Q: What does PBEsol give for monoclinic Ru2Ta2CN in Pm?
A: The lowest optical-branch frequency at the BZ center (negative for an imaginary mode) is 93.39 cm^-1, the dimensionless electron–phonon coupling λel-ph is 1.027 and the electron MFP at 300 K is 1.612 nm.

Q: What does optB88-vdW give for monoclinic Mn4Pd3Co2 in C2/m?
A: The calculated energy band gap is 0.00 eV.

Task: estimate the r2SCAN result for monoclinic AlAu2Ag6 in C2/m.
Answer: Fermi-level DOS projected onto Ag 4d orbitals (per eV per Ag atom) 0.038, Fermi-level DOS projected onto Au 5d orbitals (per eV per Au atom) 0.083 and Fermi-level DOS projected onto Al 3p orbitals (per eV per Al atom) 0.38

Task: estimate the r2SCAN result for Ni5CuB2 in Immm.
Answer: average Bader volume of Ni 10.4 Å³, average Bader volume of Cu 11.8 Å³ and average Bader volume of B 7.0 Å³

Q: What does HSE06 give for S_O–Li_Ga in beta-gallium(III) oxide (remark: Li_Ga–S_O(+6) may not be converged; S_O(+4) may not be converged; the host may rearrange around S_O(+4))?
A: The Eb for (Li_Ga-S_O)^•••••• from Li_Ga^• + S_O^•••• + h⁺ (positive = bound) is 6.09 eV.

Task: estimate the r2SCAN and r2SCAN+rVV10 result for triclinic Ga2MgTeSe3 in P1.
Answer: RI for light linearly polarised in the direction θ = 80° (from z), φ = −47° (from x) 2.496, RI for light linearly polarised in the direction θ = 79° (from z), φ = 46° (from x) 2.511 and RI for light linearly polarised in the direction θ = 15° (from z), φ = −179° (from x) 2.577

Q: What does r2SCAN give for orthorhombic Th2NdAs3 in Immm?
A: The r2SCAN plasma frequency is 4.75 eV, the electrical resistivity of a square nanowire 8 nm wide at 300 K (r2SCAN) is 28.4 micro-ohm cm, the electrical resistivity due to phonon scattering at 77 K, calculated with Ziman's formula and the r2SCAN functional is 3.00 micro-ohm cm, the τ_Drude (300 K, r2SCAN) is 12.8 fs, the r2SCAN relative temperature coefficient of the electron-phonon resistivity, d(ln ρ)/dT, at 300 K is 0.353 % per K and the resistivity anisotropy ρ_max/ρ_min is 1.10.

Q: What does r2SCAN give for monoclinic InY2Si in P21/m?
A: The Y 4d orbital occupancy per atom is 2.0, the normalized first moment of the occupied Y 4d projected density of states about EF is -1.75 eV, the In 5s orbital occupancy per atom is 1.1, the normalized first moment of the occupied In 5s projected density of states about EF is -5.76 eV, the In 5p orbital occupancy per atom is 2.4 and the normalized first moment of the occupied In 5p projected density of states about EF is -2.14 eV.

Task: estimate the HSE06 result for a (101)-oriented slab of In4CuNi (roughly 7 Å in thickness, a {111} face of the cubic parent, outermost indium substituted with gold).
Answer: electronic DOS in a window of about ±0.2 eV centered on the Fermi energy 0.331 states/eV per atom

Q: What does r2SCAN give for the (23-52) facet of rhombohedral ZnAg7F12 in R-3 (F (out of Ag3ZnF4) termination above F, F, Ag2F2, Ag3ZnF3 (out of Ag3ZnF4) and Ag2F2)?
A: The mean of the two principal surface stresses (tension positive) is 0.1 N/m.

Task: estimate the HSE06 result for hexagonal In2Ir in P-62m.
Answer: formation energy -0.20 eV per atom

Task: estimate the r2SCAN+rVV10 shifted to the HSE06 gap result for RbLiCeBr6 in P-31c.
Answer: calculated onset–gap separation (E_onset − E_gap) 0.14 eV, E_onset (direct absorption, α = 10/μm) 2.87 eV, direct absorption coefficient at 589 nm 0.00 per μm and ideal solar cell efficiency η (thickness L = 0.5 μm, direct absorption) 6.9 %

Experimentally, TeO3 (VF3-type rhombohedral (phase I, beta-TeO3), R-3c) has a band gap of 3.25 eV (powder).
Q: What does HSE06 give for orthorhombic tellurium trioxide in Pnna?
A: The calculated direct gap Eg^dir is 3.31 eV, the calculated band gap in the presence of spin-orbit coupling is 3.31 eV and the calculated smallest direct gap including spin–orbit coupling (SOC) is 3.31 eV.

Task: estimate the r2SCAN+rVV10 result for KBaPS4 in Pnma.
Answer: average K vibrational frequency ωav 85 cm^-1, average Ba vibrational frequency ωav 88 cm^-1, average P vibrational frequency ωav 413 cm^-1 and average S vibrational frequency ωav 226 cm^-1

Q: What does r2SCAN+U give for monoclinic NaCoCO7P in P21?
A: The magnetic moment is 0.00 Bohr magnetons per atom.

Q: What does r2SCAN give for Ca2Al3Ge in R-3m?
A: The spectral reflectance R(λ) at 450 nm is 54 %, the spectral reflectance R(λ) at 550 nm is 59 %, the spectral reflectance R(λ) at 633 nm is 63 % and the spectral reflectance R(λ) at 650 nm is 65 %.